DFT results

Calculations on BaIr (P63/mmc) with r²SCAN+D3(BJ)+SOC (remark: doubtful) yield a density of states within about 0.4 eV of the Fermi level of 0.487 states/eV per atom.
In the lab, unstrained Mn2Ga5 (P4/mbm) shows an ordered moment of 1.777 μB (for Mn, neutron diffraction). With DFT-r2SCAN, we obtain for Mn2Ga5 (P4/mbm) (+2.4% biaxial strain in the (110) plane) a density of states within about 0.4 eV of the Fermi level of 0.428 states/eV per atom, a spin polarisation near the Fermi level of -3.39 % and a largest spin moment on one atom of 3.232 μB.
Calculations on Ni_Pd in PdAu7 (Fm-3m) (1/4 substitution) with optPBE-vdW yield a density of states within about 0.4 eV of the Fermi level of 0.371 states/eV per atom.
Calculations on Hf4CO (Imma) with DFT-r2SCAN yield a density of states within about 0.4 eV of the Fermi level of 0.557 states/eV per atom and an energy relative to the Cmmm structure of 67.60 meV/atom.